We ran GFN1-xTB (tight binding) on InB3N4 [P-43m] (-0.75% biaxial strain in the (001) plane) (remark: doubtful) and found that its CBM effective mass is 0.63 mₑ.
When In2YLaO6 [P3m1] (at 3 GPa) is calculated with PBEsol, the CBM effective mass is 0.32 mₑ.
When WOBr4 [I4] is calculated with r2SCAN+rVV10, the CBM effective mass is 1.28 mₑ.
When AuRbCl3 [C2/m] is calculated with r²SCAN, the CBM effective mass is 0.29 mₑ.
We ran PBEsol on MgZnO2 [R3m] and found that its CBM effective mass is 0.24 mₑ.
When OsAs2 [Pnnm] (on the lattice of FeAs2) is calculated with PBEsol, the CBM effective mass is 0.53 mₑ.
When Rb2InCrBr6 [P-1] is calculated with r²SCAN, the CBM effective mass is 3.59 mₑ.
We ran AM05 on zinc-blende ZnSe (at 2 GPa) and found that its CBM effective mass is 0.10 mₑ. Measurements on ZnSe (F-43m) at ambient pressure find an electron mass of 0.147 m_e (single crystal, polaron mass, two-photon magnetoabsorption).
When 4H-ZnS is calculated with PBE+D3, the CBM effective mass is 0.17 mₑ. In the lab, ZnS (hexagonal (C6v)) shows an electron mass of 0.28 m_e (single crystal).
We ran r²SCAN on HgLiNaS2 [P3m1] and found that its CBM effective mass is 0.17 mₑ.
When wurtzite BeO is calculated with PBEsol, the CBM effective mass is 0.60 mₑ.
When SnMgAc2O6 [R-3] is calculated with r²SCAN, the CBM effective mass is 0.41 mₑ.
When CdMgBr4 [R-3m] is calculated with r²SCAN, the CBM effective mass is 0.39 mₑ.
When ZnLiBO3 [C2/c] is calculated with r²SCAN, the CBM effective mass is 0.52 mₑ.
We ran PBE on Sc2InAlO6 [P-6m2] (at 16 GPa) and found that its CBM effective mass is 0.63 mₑ.
We ran r²SCAN on AlInScN3 [P3m1] and found that its CBM effective mass is 0.57 mₑ.
When CuI [P3m1] is calculated with r2SCAN+D4, the CBM effective mass is 0.26 mₑ. When CuI (cubic (Td)) is measured, the electron mass is 0.3 m_e (single crystal).
When AlGaN2 [P3m1] is calculated with PBE, the CBM effective mass is 0.24 mₑ.
We ran rev-vdW-DF2 on Pb3SnO4 [I4mm] and found that its CBM effective mass is 0.32 mₑ.
When FeGeO3 [P-1] is calculated with r²SCAN, the CBM effective mass is 6.50 mₑ.
We ran r²SCAN on TaAlO4 [P2/c] and found that its CBM effective mass is 1.34 mₑ.
We ran PBEsol on B1 ZnO (at 12 GPa) and found that its CBM effective mass is 0.21 mₑ. Experiment gives ZnO (P63mc) at ambient pressure an electron mass of 0.24 mₑ.
When Be2CaP2 [P-3m1] is calculated with PBE (remark: doubtful), the CBM effective mass is 0.43 mₑ.
When calcite-type CdCO3 is calculated with PBE, the CBM effective mass is 0.57 mₑ.